First-principles data

| formula | symmetry | case | observed | functional | result |
|---|---|---|---|---|---|
| VNbN2 | Cmc21 | (1 1 0) slab, 11.8 Å thin film | - | DFT-LDA | calculated bandgap energy 0.00 eV |
| TlLaSe2 | Fd-3m | - | - | r2SCAN+rVV10 | density ρ 6.60 g/cm3; decomposition energy ΔE_d (compound minus competing phases) 10 meV/atom; cohesive energy per atom 4.63 eV/atom |
| KBH4 | F-43m | - | KBH4 (P42/nmc): volume = 12.01 Å³/atom (diffraction) | r2SCAN+rVV10 | average volume per atom 13.5 Å³ per atom |
| La2DyAl | P4/mmm | - | - | r²SCAN | average volume per atom 29.5 Å³ per atom |